Calculated properties

We ran r²SCAN on Mg5Pt4Zn4 (I4/m) and found that its electric field gradient (EFG) Vzz at zinc nuclei is 7.00 ×10²¹ V/m², its zinc electric field gradient (EFG) asymmetry parameter is 0.38, its unsigned quadrupole coupling constant (QCC) of Zn is 20.7 MHz and its highest-frequency Zn NQR line is 6.04 MHz. When RaYbAgSe3 (Cmcm) is calculated with r2SCAN+rVV10, the magnetization M is 0.0 Bohr magnetons per atom. We ran r2SCAN+rVV10 on Rb2CuCl5 (I4mm) and found that its Rb 4p PDOS per atom integrated over occupied states is 6.0, its barycentre of the filled part of the Rb 4p band referenced to the valence band edge Ev is -9.20 eV, its Cu 3d PDOS per atom integrated over occupied states is 9.3, its barycentre of the filled part of the Cu 3d band referenced to the valence band edge Ev is -2.93 eV, its Cl 3p PDOS per atom integrated over occupied states is 5.5 and its barycentre of the filled part of the Cl 3p band referenced to the valence band edge Ev is -2.08 eV. When Ti₂Te₃ (No. 12) is calculated with r²SCAN, the ωp is 1.34 eV, the vF,rms is 1.87 ×10⁵ m/s, the λ × ρ0 is 56.6 ×10⁻¹⁶ Ω m², the plasma frequency along the direction where it is lowest is 0.85 eV, the maximum plasma frequency is 1.80 eV and the figure of merit ρλ along the optimal transport axis is 34.9 ×10⁻¹⁶ Ω m². We ran GLLB-SC on MgCd₃S₄ (No. 156) and found that its calculated band gap is 2.9 eV. We ran HSE06 on BaSrPb₂O₆ (No. 44) and found that its lowest ω_opt(Γ) (< 0 if imaginary) is -50.55 cm⁻¹. We ran HSE06 on TiPdGe (No. 189) (+1% uniaxial deformation along [112̄0]) and found that its average volume per atom is 15 A^3/atom. As measured, unstrained TiPdGe (P-62m) has a volume of 15.52 Å³/atom (293 K, diffraction). We ran rVV10+SOC on Hf₂VSe₄Te₂ (No. 156) (in the Hf₂SnSe₄Te₂ lattice) and found that its magnetization M is 0.1 Bohr magnetons per atom. When Au₂CuAl (No. 8) is calculated with r²SCAN, the lightness in the CIE L*a*b* color space is 84, the CIELAB a* (+ red, − green) is 1, the yellowness (b*) is 9 and the C*ab is 10. When Na2PbPuCl8 (P2/m) is calculated with r2SCAN+rVV10, the effective hole mass mh parallel to [101] is 0.37 m_e and the b-axis hole effective mass is 6.8 m_e. When C₈H₁₆HgMnN₁₂S₈ (No. 82) is calculated with HSE06, the calculated lowest direct bandgap is 3.94 eV and the calculated energy gap including spin-orbit interaction is 3.88 eV. When FrCuO (No. 63) is calculated with r²SCAN, the non-SOC r2SCAN band gap is 1.04 eV. When Ca₄CuAu (No. 15) is calculated with r²SCAN, the electric field gradient (EFG) Vzz at copper nuclei is -3.05 ×10²¹ V/m², the copper electric field gradient (EFG) asymmetry parameter is 0.25, the unsigned quadrupole coupling constant (QCC) of Cu is 16.2 MHz and the highest-frequency Cu NQR line is 8.19 MHz. When Y₂ScAuN (No. 123) is calculated with r²SCAN, the N 2p PDOS per atom integrated over occupied states is 4.2 and the band center ε_2p − EF of occupied N states is -4.17 eV. When CdTiAlGa (No. 25) (2/2 SL) is calculated with r²SCAN, the ΔEf is -0.3 eV/atom. We ran HSE06+D3 on rhombohedral KIO3 (R3m) and found that its calculated band gap is 3.6 eV. Measurements on KIO3 (P1) find an optical gap of 4.02 eV (single crystal, 298 K, optical absorption edge). When Sr₂KTl₃O₄ (No. 8) is calculated with r2SCAN+D3(BJ), the average electronic part of the relative permittivity is 5.360 and the polarization-averaged long-wavelength refractive index is 2.315. We ran r2SCAN+rVV10 on RbInSnAs2 (C2/m) and found that its average electron effective mass is 0.25 m_e. We ran r²SCAN on Mg₂Zr₂NiPtZn₂ (No. 115) and found that its real part of the dielectric constant at a wavelength of 633 nm is 1.8 and its ε2 at 633 nm is 16. When Li4MnHfO6 (C2) is calculated with r2SCAN+U shifted to the HSE06 gap, the long-wavelength index of refraction is 2.03, the electronic contribution to the dielectric constant is 4.12, the refractive index at 589 nm is 2.09, the Δn(λ → ∞) is 0.093, the Δn at 589 nm is 0.107 and the Vd is 23. When cubic PbTiO₃(110) with a tetragonal NbP(001) overlayer is calculated with r2SCAN+rVV10, the closest atomic contact across the interface is 2.06 Å and the dipole-induced potential shift at the interface is 0.738 eV. When LaPt₃Ge₂ (No. 194) is calculated with r²SCAN, the La 5d PDOS per atom integrated over occupied states is 2.1, the band center ε_5d − EF of occupied La states is -2.79 eV, the La 4f PDOS per atom integrated over occupied states is 0.2, the band center ε_4f − EF of occupied La states is -2.08 eV, the Pt 5d PDOS per atom integrated over occupied states is 9.0 and the band center ε_5d − EF of occupied Pt states is -3.66 eV. When Rh5IrPt2 (I4/mmm) is calculated with r²SCAN, the lightness in the CIE L*a*b* color space is 92, the CIELAB a* (+ red, − green) is -1, the yellowness (b*) is 3 and the C*ab is 3. We ran r2SCAN+U on BaMoOF₄ (No. 57) and found that its electric field gradient (EFG) Vzz at barium nuclei is -5.67 ×10²¹ V/m², its barium electric field gradient (EFG) asymmetry parameter is 0.36, its unsigned quadrupole coupling constant (QCC) of Ba is 32.3 MHz, its highest-frequency Ba NQR line is 16.5 MHz, its electric field gradient (EFG) Vzz at molybdenum nuclei is -8.01 ×10²¹ V/m² and its molybdenum electric field gradient (EFG) asymmetry parameter is 0.78. We ran r2SCAN with HSE06 band edges on Ti replacing Ta in AgTaS₃ (No. 63) (Δμ at the growth limit of lowest defect ΔHf) and found that its defect formation energy of the 0 charge state for EF at the valence band edge is 0.88 eV and its defect formation energy of the -1 charge state for EF at the valence band edge is 0.90 eV. We ran r²SCAN on YBiMoO6 (P-31c) and found that its average volume per atom is 14 A^3/atom. When Ba₂Zn₄InGa₃ (No. 115) is calculated with r²SCAN, the Ba-5d N(EF) per eV per Ba atom is 0.63, the Zn-3d N(EF) per eV per Zn atom is 0.014, the In-5s N(EF) per eV per In atom is 0.061, the In-5p N(EF) per eV per In atom is 0.46, the Ga-4s N(EF) per eV per Ga atom is 0.042 and the Ga-4p N(EF) per eV per Ga atom is 0.62. When ScMoCr₄ (No. 216) is calculated with r²SCAN, the electronic DOS in a window of about ±0.2 eV centered on the Fermi energy is 0.592 states/eV per atom. We ran r2SCAN+U on Na2Li2NiF6 (P-31m) and found that its conduction-band effective mass parallel to the ab plane is 36 m_e and its me*[001] is 16 m_e. When La₃Pd₄Ga₇ (No. 12) is calculated with r²SCAN, the Ga 4s PDOS per atom integrated over occupied states is 1.1, the band center ε_4s − EF of occupied Ga states is -6.27 eV, the Ga 4p PDOS per atom integrated over occupied states is 2.0 and the band center ε_4p − EF of occupied Ga states is -2.84 eV. When In₄Sn₃O₁₂ (No. 1) is calculated with r²SCAN (remark: signs depend on the cell's orientation), the ionic contribution to the clamped EO tensor element r33 is -0.44 pm/V, the ionic contribution to the clamped EO tensor element r11 is -0.33 pm/V, the ionic contribution to the clamped EO tensor element r53 is 0.33 pm/V, the ionic contribution to the clamped EO tensor element r13 is -0.20 pm/V, the ionic contribution to the clamped EO tensor element r31 is 0.14 pm/V and the ionic contribution to the clamped EO tensor element r51 is -0.13 pm/V. When Ni8RhTe8 (Fm-3m) is calculated with r²SCAN, the reflectivity (450 nm) is 43 %, the reflectivity (550 nm) is 58 %, the reflectivity (633 nm) is 58 % and the reflectivity (650 nm) is 58 %.